Calculated properties

r2SCAN meta-GGA gives Mo3Sb7 (Im-3m, No. 229) a bulk modulus of 116 GPa. Experimentally, it has a bulk modulus of 112 GPa (cubic, single crystal, 300 K, inelastic x-ray scattering group velocities).

DFT (PBEsol) predicts that CdHg4Se4Te (I-4m2) has a bulk modulus of 50 GPa.

r2SCAN meta-GGA predicts that Mg2C (Fm-3m, No. 225) has a bulk modulus of 98 GPa. Experimentally, it has a bulk modulus of 87 GPa (cubic).

r2SCAN meta-GGA predicts that Rh2CrGa (I4/mmm, No. 139) has a bulk modulus of 208 GPa.

r2SCAN meta-GGA gives Pb3(SeO3)2I2 (C2/c, No. 15) a bulk modulus of 21 GPa.

r2SCAN meta-GGA gives Sr2Ni4InAs3 (P-4m2, No. 115) a bulk modulus of 96 GPa.

r2SCAN meta-GGA gives Sr2PtAu3Al4 (P-4m2, No. 115) a bulk modulus of 86 GPa.

r2SCAN meta-GGA predicts that Ruddlesden-Popper SrLa2Al2O7 (I4/mmm) has a bulk modulus of 177 GPa. In experiments on it, the bulk modulus is 137 GPa.

r2SCAN meta-GGA predicts that MoMnPd4 (P4/mmm, No. 123) has a bulk modulus of 185 GPa.

r2SCAN meta-GGA predicts that Ni2IrSn4 (R-3m, No. 166) has a bulk modulus of 118 GPa.

r2SCAN+rVV10 predicts that β-TaON (P21/c, No. 14) has a bulk modulus of 299 GPa.

r2SCAN meta-GGA predicts that ScTa5C5 (C2/m, No. 12) has a bulk modulus of 279 GPa.

DFT (PBEsol) predicts that BaLa5In2 (P4/mmm, No. 123) has a bulk modulus of 38 GPa.

r2SCAN meta-GGA gives SrPt3O6 (Cmmm, No. 65) a bulk modulus of 201 GPa.

DFT (PBEsol) gives LaCo2PbSi (I4mm, No. 107) a bulk modulus of 103 GPa.

r2SCAN+rVV10 gives CuVO(SeO3)2 (P21/c) a bulk modulus of 41 GPa.